Computed values

Q: What does r²SCAN give for CsCl-type CoHf?
A: The volume per atom is 15.8 A^3/atom.
Measurements on it find a volume of 15.84 Å³/atom (diffraction).

Q: What does r²SCAN give for triclinic indium hafnium oxide (In2HfO5) in P-1, no. 2?
A: The volume per atom is 12.4 A^3/atom.